{"formula": "NaCl-type yttrium monosulphide", "xc": "RPBE", "isotropic shear modulus [GPa]": 40.4, "effective isotropic Young modulus Y [GPa]": 105, "polycrystalline Poisson's ratio ν": 0.300, "c11 [GPa]": 209, "c12 [GPa]": 27.0, "c13 [GPa]": 27.0, "measured": "shear modulus 48.88 GPa (single crystal, isotropic average of ultrasonic single-crystal elastic constants), Young's modulus 125.5 GPa (single crystal, isotropic average of ultrasonic single-crystal elastic constants), Poisson's ratio 0.284 (NaCl type, polycrystal), C11 250 GPa, C12 20 GPa"}
{"formula": "H2 Mg7 O16 Si4", "sg": "C2, monoclinic", "xc": "r2SCAN+rVV10", "isotropic shear modulus [GPa]": 98.5, "effective isotropic Young modulus Y [GPa]": 243, "polycrystalline Poisson's ratio ν": 0.232}
{"formula": "zincblende gallium monoarsenide", "sg": "F-43m, cubic", "xc": "PBE+D3", "isotropic shear modulus [GPa]": 42.5, "effective isotropic Young modulus Y [GPa]": 106, "polycrystalline Poisson's ratio ν": 0.241, "c11 [GPa]": 107, "c12 [GPa]": 48.3, "c13 [GPa]": 48.3, "measured": "shear modulus 46.6 GPa, Young's modulus 117 GPa, Poisson's ratio 0.24, C11 118.77 GPa (β-ZnS type, single crystal, 298 K), C12 53.8 GPa (cubic, single crystal)"}
{"formula": "NiO", "sg": "Fm-3m", "xc": "r2SCANh", "isotropic shear modulus [GPa]": 110, "effective isotropic Young modulus Y [GPa]": 283, "polycrystalline Poisson's ratio ν": 0.287, "c11 [GPa]": 412, "c12 [GPa]": 126, "c13 [GPa]": 126, "measured": "shear modulus 90.77 GPa (single crystal, 298 K), Young's modulus 231.9 GPa (single crystal, 298 K), Poisson's ratio 0.28 (single crystal, 298 K), C11 344.6 GPa (bunsenite, single crystal, 298 K), C12 125 GPa (NaCl-type, 296 K)"}